Simulation summary

rhombohedral Mn₄GeSe₈ (R-3m) / r2SCAN / shear modulus 27.2 GPa / Young's modulus 66.1 GPa / Poisson ratio 0.21 / density 5.26 g/cm³ / hydrostatic bulk modulus 36.8 GPa / universal anisotropy index 0.45
cubic ordered Zr₀.₅Ti₀.₅Zn₂ (F-43m) / r2SCAN / shear modulus 73 GPa / Young's modulus 181 GPa
orthorhombic Ti₂SnTaO₈ (titanium tin tantalum oxide) (Cmmm) / r²SCAN+U / shear modulus 110 GPa / Young's modulus 284 GPa / Poisson ratio 0.29 / density 6.41 g/cm³ / hydrostatic bulk modulus 226 GPa / universal anisotropy index 1.2
tetragonal intermetallic ScAg₄Zn₅ (P4/mmm) / r2SCAN / shear modulus 33.2 GPa / Young's modulus 89.7 GPa / Poisson ratio 0.35 / density 8.30 g/cm³ / hydrostatic bulk modulus 100 GPa / universal anisotropy index 4.0
fluorite-type radium difluoride / r2SCAN / shear modulus 22.2 GPa / Young's modulus 59 GPa
triclinic Mn₇(PO₄)₆ (P-1) / r²SCAN+U / shear modulus 32.4 GPa / Young's modulus 85.1 GPa / Poisson ratio 0.31 / density 3.69 g/cm³ / hydrostatic bulk modulus 52.1 GPa / universal anisotropy index 3.6
orthorhombic Sr₃TaP₃O (Pnma) / r²SCAN+rVV10 / shear modulus 26.4 GPa / Young's modulus 68.1 GPa / Poisson ratio 0.29 / density 4.40 g/cm³ / hydrostatic bulk modulus 53.4 GPa / universal anisotropy index 0.60
Li5GaGe2O8 (P21) / r2SCAN / shear modulus 43 GPa / Young's modulus 110 GPa
Ca2HfSnO6 (P21/c) / r2SCAN / shear modulus 95.7 GPa / Young's modulus 242 GPa / Poisson ratio 0.26 / density 6.27 g/cm³ / hydrostatic bulk modulus 169 GPa / universal anisotropy index 0.05
B5C2 (Aea2) / r2SCAN / shear modulus 250 GPa / Young's modulus 571 GPa
rhombohedral Ta₃C (tantalum carbide) (R-3m) / r2SCAN / shear modulus 53 GPa / Young's modulus 147 GPa
monoclinic intermetallic Mg₃Pd₄Al₇ (C2/m) / r2SCAN / shear modulus 24.6 GPa / Young's modulus 68.2 GPa / Poisson ratio 0.39 / density 4.81 g/cm³ / hydrostatic bulk modulus 99.9 GPa / universal anisotropy index 2.0
tetragonal SrCoRhGe₂ (strontium cobalt rhodium germanide) (I-4m2) / r2SCAN / shear modulus 56.0 GPa / Young's modulus 136 GPa / Poisson ratio 0.21 / density 7.14 g/cm³ / hydrostatic bulk modulus 75.7 GPa / universal anisotropy index 0.69
Y12Fe6Ge (Im-3) / r2SCAN / shear modulus 24.0 GPa / Young's modulus 62.9 GPa / Poisson ratio 0.31 / density 5.25 g/cm³ / hydrostatic bulk modulus 54.9 GPa / universal anisotropy index 0.21
Ta2VSi2 (P4/mbm) / r2SCAN / shear modulus 135 GPa / Young's modulus 334 GPa / Poisson ratio 0.24 / density 10.5 g/cm³ / hydrostatic bulk modulus 212 GPa / universal anisotropy index 0.31
tetragonal intermetallic TiAg₃ (P4/nmm) / r2SCAN / shear modulus 36 GPa / Young's modulus 97 GPa
rhombohedral Ba₆Pt₂S (barium platinum sulfide) (R-3) / r2SCAN / shear modulus 7.6 GPa / Young's modulus 19.7 GPa / Poisson ratio 0.29 / density 4.93 g/cm³ / hydrostatic bulk modulus 15.8 GPa / universal anisotropy index 0.87
hexagonal Gd₃CuSiS₇ (P6₃) / r2SCAN / shear modulus 38.7 GPa / Young's modulus 98.6 GPa / Poisson ratio 0.27 / density 5.31 g/cm³ / hydrostatic bulk modulus 72.7 GPa / universal anisotropy index 0.18
tetragonal tungsten silicide (I4/mmm) / r2SCAN / shear modulus 208.2 GPa / Young's modulus 482 GPa; vs experiment: shear modulus = 204 GPa, Young's modulus = 468 GPa
hexagonal intermetallic Ni₃Zn₄ (P6₃/m) / r2SCAN / shear modulus 59.1 GPa / Young's modulus 157 GPa / Poisson ratio 0.33 / density 8.69 g/cm³ / hydrostatic bulk modulus 151 GPa / universal anisotropy index 0.22
orthorhombic intermetallic TiV₂Mn (Immm) / r2SCAN / shear modulus 47.9 GPa / Young's modulus 133 GPa / Poisson ratio 0.38 / density 6.45 g/cm³ / hydrostatic bulk modulus 190 GPa / universal anisotropy index 6.8
YScRuIn (P4mm) / r2SCAN / shear modulus 45.1 GPa / Young's modulus 116 GPa / Poisson ratio 0.29 / density 6.84 g/cm³ / hydrostatic bulk modulus 89.1 GPa / universal anisotropy index 0.68
monoclinic C₆H₈CdClO₃P (C2/c) / r²SCAN+rVV10 / shear modulus 9.6 GPa / Young's modulus 25.5 GPa / Poisson ratio 0.33 / density 2.39 g/cm³ / hydrostatic bulk modulus 24.6 GPa / universal anisotropy index 1.4
cubic Hf₃Si (hafnium silicide) (Pm-3m) / r2SCAN / shear modulus 62.9 GPa / Young's modulus 162 GPa / Poisson ratio 0.29 / density 12.2 g/cm³ / hydrostatic bulk modulus 127 GPa / universal anisotropy index 1.3
orthorhombic MgWO₄ (magnesium wolframate) (Pbcn) / r2SCAN / shear modulus 68.4 GPa / Young's modulus 173 GPa / Poisson ratio 0.27 / density 6.75 g/cm³ / hydrostatic bulk modulus 124 GPa / universal anisotropy index 0.21; vs experiment: MgWO4 (P2/c): density = 6841 kg/m³; MgWO4 (wolframite, P2/c): bulk modulus = 160 GPa (powder, high-pressure x-ray diffraction)
Y2BiInO7 (P-1) / r2SCAN / shear modulus 76 GPa / Young's modulus 196 GPa
triclinic C₉H₆EuN₃O₇ (P-1) / r²SCAN+rVV10 / shear modulus 12.7 GPa / Young's modulus 32.9 GPa / Poisson ratio 0.30 / density 2.59 g/cm³ / hydrostatic bulk modulus 20.9 GPa / universal anisotropy index 4.1
monoclinic Bi₂O₅ (bismuth oxide) (C2/c) / r2SCAN / shear modulus 49 GPa / Young's modulus 126 GPa
VFePt2 (P4/mmm) / r2SCAN / shear modulus 120 GPa / Young's modulus 304 GPa / Poisson ratio 0.26 / density 14.6 g/cm³ / hydrostatic bulk modulus 213 GPa / universal anisotropy index 0.64
Y2Os3Si (P63/mmc) / r2SCAN / shear modulus 59 GPa / Young's modulus 161 GPa
LaMgAuAl2 (Imm2) / r2SCAN / shear modulus 41.1 GPa / Young's modulus 104 GPa / Poisson ratio 0.27 / density 6.22 g/cm³ / hydrostatic bulk modulus 76.6 GPa / universal anisotropy index 0.21
tetragonal intermetallic Ti₄CoCu (P4/mmm) / r2SCAN / shear modulus 69.0 GPa / Young's modulus 177 GPa / Poisson ratio 0.29 / density 5.87 g/cm³ / hydrostatic bulk modulus 137 GPa / universal anisotropy index 0.49